Reported measurements

- Th2Au (I4/mcm, 12 atoms per cell, diffraction): conventional cell volume (measured) 333.5 Å³
- CaMg(CO3)2 (dolomite, R-3, hexagonal axes, Z = 3, partly cation-disordered by heat treatment at 1200 C): conventional cell volume (measured) 318.8 Å³
- ZrW2O8 (cubic, P213, Z = 4): conventional cell volume (measured) 767.1 Å³
- Cs2HgCl4 (Pnma, Z = 4, diffraction): conventional cell volume (measured) 983.8 Å³
- Mo (bcc, Im-3m, 2 atoms per cell, 298 K): conventional cell volume (measured) 31.26 Å³
- Ni21Sc2B6 (Cr23C6 type, Fm-3m, Z = 4): conventional cell volume (measured) 1178 Å³
- H4C6NClO2 (P-1, 28 atoms per cell, 90 K, diffraction): conventional cell volume (measured) 308.3 Å³
- LuB6 (cubic, CsCl type, Pm-3m, 7 atoms per cell): conventional cell volume (measured) 69.93 Å³
- KLiMn2Si4O12 (C2/m, 40 atoms per cell, diffraction): conventional cell volume (measured) 469.5 Å³
- NiH12C6N4Cl2O2 (Pbca, Z = 4, 293 K, diffraction): conventional cell volume (measured) 1126 Å³
- C (Pnnm, 120 atoms per cell, diffraction): conventional cell volume (measured) 1320 Å³
- HgAl2Se4 (spinel, Fd-3m, Z = 8, metastable high-pressure phase): conventional cell volume (measured) 1253 Å³
- AgI (P63mc, 4 atoms per cell, diffraction): conventional cell volume (measured) 136.4 Å³
- ScMnO3 (hexagonal, P63cm, 30 atoms per cell): conventional cell volume (measured) 328.6 Å³
- CaP3H10NO12 (P21212, Z = 4, diffraction): conventional cell volume (measured) 1130 Å³
- Dy2O2Bi (ThCr2Si2 type, I4/mmm, 10 atoms per cell): conventional cell volume (measured) 198.8 Å³